Computed values

InAuZn2S4 (space group I-42m) / DFT-r2SCAN / convex hull distance ΔE_hull 85 meV/atom / E_coh per atom 3.25 eV atom⁻¹ / theoretical density 5.45 g/cc / formation energy per atom including spin-orbit coupling -0.669 eV atom⁻¹
Cu3Pd4Mn (space group P4/mmm) / DFT-r2SCAN / cell volume per atom 13.6 A^3/atom
Al4IrNiY2 (space group Amm2) / DFT-r2SCAN / formation energy -0.80 eV atom⁻¹
RbKS (space group Pnma) / r2SCAN+rVV10 / lattice vibrational free energy at 50 K 20 meV/atom / lattice vibrational free energy at 100 K 13 meV/atom / lattice vibrational free energy at 200 K -14 meV/atom / lattice vibrational free energy at 298 K -54 meV/atom / lattice vibrational free energy at 600 K -218 meV/atom / lattice vibrational free energy at 1000 K -496 meV/atom
YSbO4 (space group C2/c) / DFT-r2SCAN / static dielectric constant ε_0 13.5
Co3V2MgSb3 (space group Cc) / DFT-r2SCAN / B_0 144 GPa
MoTaSe4 (space group P-6m2) / r2SCAN+rVV10 / Ta-site μ_spin magnitude (incl. SOC) 0.30 Bohr magnetons / net spin moment with SOC 0.62 μB per formula unit
NaInS2 (space group P-3m1) / PET-MAD-S 1.6 (machine-learned potential) (remark: without LO-TO splitting) / maximum zone-center phonon frequency (no LO-TO splitting) 287 cm-1 [measured: NaInS2 (rhombohedral layered, R-3m): highest zone-centre phonon 293 cm⁻¹ (film, 300 K, Raman)]